First-principles data

formula & symmetry & system & functional & remark & result & experiment \\
\hline
BaAg2Si2 & P4/nmm & - & r2SCAN & - & states at the Fermi level per eV per atom of its element (Ba 5d) 0.44; states at the Fermi level per eV per atom of its element (Ag 4d) 0.10; states at the Fermi level per eV per atom of its element (Si 3p) 0.60 & - \\
Ga3O2N & No. 51 & - & r2SCAN & - & formation energy -1.32 eV per atom & - \\
GaIr in contact with a-SiO2 & - & - & r2SCAN & a learned potential made the glass & effective work function 4.25 eV; work function of the parted electrode 4.50 eV; unrelaxed work of separation 0.160 J/m² & - \\
SrLaCuTe3 & No. 62 & - & r2SCAN+rVV10 & - & energy above hull 37 meV/atom; cohesive energy 4.43 eV/atom; density 5.89 g/cm³; formation energy with spin-orbit coupling -1.457 eV/atom & - \\
TiV2Mn4Ga & No. 139 & double counting: fixed, kelvin: 600 & PBEsol+DMFT at 600 K with a fixed double counting, paramagnetic & - & paramagnet's gap by DMFT 0.0 eV; mass enhancement by DMFT 2.00; electronic heat capacity coefficient γ by DMFT, per formula unit 73.3 mJ/(mol K²); paramagnet's largest lasting local moment along one axis by DMFT 0.90 μB; largest instantaneous local moment along one axis by DMFT 2.17 μB & - \\
Ca2Si3O8 & No. 12 & -0.5% biaxial strain in the (001) plane & PBEsol & - & median energy of the optical transitions 11.84 eV; energy relative to the unstrained cell 0.491 meV/atom; mean in-plane stress, positive in tension -1.225 GPa & - \\
SnNI & No. 129 & - & rVV10 & - & calculated band gap 0.00 eV & - \\
La3Pd2Sn2 & Pbcm & - & r2SCAN & - & formation energy -0.94 eV per atom & - \\
C18H16 & No. 15 & - & r2SCAN+rVV10 & - & hole mass (along b) 2.4 m_e; hole mass (at 2° from a) 35 m_e & - \\
V6MoFe5 & No. 71 & - & r2SCAN & - & states at the Fermi level per eV per atom of its element (V 3d) 0.90; states at the Fermi level per eV per atom of its element (Mo 4d) 0.26; states at the Fermi level per eV per atom of its element (Fe 3d) 0.43 & - \\
ordered FeRh2In0.5Al0.5 & No. 123 & - & r2SCAN & - & magnetisation 0.92 T; spin polarisation at Fermi level -42 % & - \\
4H-AlN & P63mc & holes & r2SCAN + SOC & - & Seebeck coefficient at 600 K (doping 1e+18 per cm³) 742 μV/K; Seebeck coefficient at 600 K (doping 1e+19 per cm³) 544 μV/K; Seebeck coefficient at 600 K (doping 1e+20 per cm³) 351 μV/K; Seebeck coefficient at 600 K (doping 1e+21 per cm³) 186 μV/K & - \\
C2H6N8O5 & No. 2 & - & r2SCAN+rVV10 shifted to the HSE06 gap & - & refractive index at 589 nm (at 29° from b) 1.66; refractive index at 589 nm (at 19° from a) 1.78; refractive index at 589 nm (at 24° from c) 1.90 & - \\
ordered SrS0.5Te0.5 & No. 123 & - & HSE06 & - & calculated band gap 2.75 eV & - \\
SrLaMnSbO6 & No. 4 & neutral missing oxygen atom, O-rich & r2SCAN+U & - & formation energy 4.23 eV & - \\
Ba2CuBr6 & No. 14 & - & HSE06 & - & sizes of the largest moments within atomic spheres (Cu) 0.58 μB & - \\
Y2TaMnSi2 & No. 115 & - & r2SCAN & - & plasma frequency 2.25 eV; rms Fermi velocity 2.96 ×10⁵ m/s; resistivity times mean free path 30.7 ×10⁻¹⁶ Ω m²; lowest plasma frequency 2.13 eV; highest plasma frequency 2.31 eV; resistivity times mean free path along best axis 29.4 ×10⁻¹⁶ Ω m² & - \\
Ca3TaAs3O & Pnma & - & r2SCAN & - & field gradient Vzz (Ta) -11.9 ×10²¹ V/m²; field gradient's asymmetry (Ta) 0.88; quadrupole coupling size (Ta) 910 MHz; highest NQR line (Ta) 179 MHz; field gradient Vzz (O) 0.136 ×10²¹ V/m²; field gradient's asymmetry (O) 0.96 & - \\
FeGaO3 & No. 12 & - & HSE06 & - & magnetic moment 0.00 μB per atom & FeGaO3 (orthorhombic Pc2_1n, Pna21): saturation moment per atom 0.09 μB (ceramic, 5 K, vibrating sample magnetometry) \\
WNi & No. 51 & - & PBEsol & - & density of states within about 0.2 eV of the Fermi level 0.746 states/eV per atom; mean Fermi velocity 3.908 10⁵ m/s & - \\
Pt3AgGa2 & No. 123 & - & r2SCAN & - & interband ε2 (0.5 eV) 22; interband ε2 (0.75 eV) 21; interband ε2 (1 eV) 23; interband ε2 (1.25 eV) 21; interband ε2 (1.5 eV) 17; interband ε2 (2 eV) 13 & - \\
La8Ir3PtTe4 & No. 166 & - & r2SCAN+rVV10 & - & nearest neighbours (La–Ir) 2.92 Å; nearest neighbours (La–Pt) 2.99 Å; nearest neighbours (La–Te) 3.27 Å & - \\
cubic Sc2O3 & - & - & GW (G₀W₀@r2SCAN) & - & calculated least direct gap 6.51 eV; quasiparticle weight at valence top 0.77; quasiparticle weight at conduction bottom 0.80 & band gap 5.7 eV \\
ordered V2NbMo0.5W0.5Te8 & No. 38 & - & rVV10 & - & density of states within about 0.4 eV of the Fermi level 0.544 states/eV per atom; spin polarisation near the Fermi level -5.91 %; largest spin moment on one atom 1.036 μB & - \\
Y4SbTe2S & No. 10 & - & r2SCAN+rVV10 & - & states at Fermi level with spin-orbit coupling 0.41 per eV per atom & - \\
Pb3ZrTi2O9 & No. 25 & antimony at the titanium position & the study of a defect (r2SCAN, along one configuration coordinate) & - & width of the defect's emission band at half its height, at 300 K 0.67 eV; defect's Huang-Rhys factor 16.5 & - \\
Hf3PdAl3 & No. 63 & - & r2SCAN & - & mean Bader charge (Hf) 1.12 e; mean Bader charge (Pd) -2.50 e & - \\
La3YAl2 & No. 26 & - & r2SCAN & - & reflectance (450 nm) 59 %; reflectance (550 nm) 59 %; reflectance (633 nm) 61 %; reflectance (650 nm) 61 % & - \\
Cs2KIrCl6 & No. 225 & - & r2SCAN+rVV10 & - & nearest neighbours (Ir–Cl) 2.35 Å; nearest neighbours (K–Cl) 2.92 Å; nearest neighbours (Cs–Cl) 3.73 Å & - \\
Li3GdSb2 & No. 164 & - & r2SCAN & - & calculated least direct gap 0.54 eV; calculated band gap with spin-orbit coupling 0.06 eV & - \\
ZnBeSe2 & No. 122 & - & r2SCAN & - & energy above hull 10 meV/atom; cohesive energy 3.47 eV/atom; density 4.88 g/cm³ & - \\
EuTe & Pm-3m & - & HSE06 & - & calculated gap of one spin 1.18 eV & - \\